First-principles data

When NiPt3Si4 [P2_1/m] is calculated with DFT-r2SCAN, the principal plasma energy ratio ħω_p,mid/ħω_p,max is 0.97, the flat-surface solar absorptance is 50 %, the luminous transmittance in daylight (10 nm film) is 29 %, the Q_LSP (−ε′/ε″) at 300 nm is 0.00, the reflectance at 300 nm is 42 % and the polarization-dependent reflectance difference (300 nm) is 5 points.
When In2MoO5 [Pnma] is calculated with r²SCAN+U, the total magnetic moment per atom is 0.00 μ_B/atom.
We ran DFT-PBEsol on chalcopyrite silver gallium telluride and found that its bulk modulus K is 50 GPa. Experiment gives it a bulk modulus of 41.2 GPa (by x-ray diffraction under pressure, on a powder).
When Na2Mg2(SO4)3 [C2/c] is calculated with DFT-r2SCAN, the formation enthalpy is -2.07 eV atom⁻¹.
We ran r²SCAN+U on FeScIn2O6 [R3] (T/K = 300) and found that its κ_L ∥ a (within one 100 nm grain) is 6.1 W/(m K), its b-axis lattice thermal conductivity of a single 100 nm grain is 6.1 W/(m K) and its c-axis lattice thermal conductivity of a single 100 nm grain is 5.8 W/(m K).
We ran DFT-r2SCAN on Sc2AlF9 [P-3m1] and found that its static dielectric constant κ is 6.4.
When the hydrogen interstitial (H(i)) in ordered Cd0.8Zn0.2Te [R3m] (optimal growth conditions for forming the defect) is calculated with r²SCAN+rVV10 with HSE06 band edges, the energy of defect formation with the Fermi level at the gap centre is 1.93 eV.
When Zr3NiAl2C [Fd-3m] is calculated with DFT-r2SCAN, the elastic stiffness C11 is 295 GPa, the elastic stiffness C12 is 85.6 GPa and the elastic stiffness C44 is 109 GPa.
When KCaP3O9 [Pnma] is calculated with r²SCAN shifted to the HSE06 gap, the long-wavelength index of refraction is 1.49, the optical dielectric constant is 2.23, the real refractive index (589 nm) is 1.50, the zero-frequency electronic birefringence Δn(0) is 0.022, the birefringence at 589 nm is 0.022 and the Abbe number is 79.
We ran DFT-r2SCAN on 4H-SiC [P63mc] and found that its density is 3.22 g cm⁻³, its signed distance to the hull of all other phases (positive above) is -299 meV per atom and its cohesive energy (E_coh) is 6.44 eV atom⁻¹. In the lab, it shows a density of 3.21 g/cm³ (mixed 4H and 6H, ceramic, sintered with 1.5 wt% C added, about 0.6 wt% O in powder). In the lab, SiC (zincblende, F-43m) shows a cohesive energy of 6.15 eV per atom.
We ran DFT-r2SCAN on Nb5MoSb2 [P-4m2] and found that its size of the Sb NMR quadrupolar coupling C_Q is 31.8 MHz and its highest Sb NQR frequency is 9.01 MHz.
We ran DFT-r2SCAN on Ga5P3Te2S [Pmm2] and found that its ΔE(VB1–VB2) is 0.06 eV.
We ran DFT-r2SCAN on Ac2O2Te [I4/mmm] and found that its elastic stiffness C11 is 142 GPa, its elastic stiffness C12 is 34.8 GPa, its elastic stiffness C13 is 37.1 GPa, its elastic stiffness C33 is 95.1 GPa, its elastic stiffness C44 is 21.6 GPa and its elastic stiffness C66 is 46.1 GPa.
We ran DFT-r2SCAN on NiIrSb [P4/nmm] and found that its R at λ = 450 nm is 47 %, its R at λ = 550 nm is 50 %, its R at λ = 633 nm is 54 % and its R at λ = 650 nm is 54 %.
We ran r²SCAN+rVV10 on Cs3Y2ThS6 [C2/m] and found that its N(E_F) with SOC is 0.31 per eV per atom.
When D022 titanium trialuminide [I4/mmm] is calculated with DFT-r2SCAN, the CIELAB lightness L* is 79, the color coordinate a* is -5, the CIELAB b* is 2 and the metric chroma C*_ab is 6.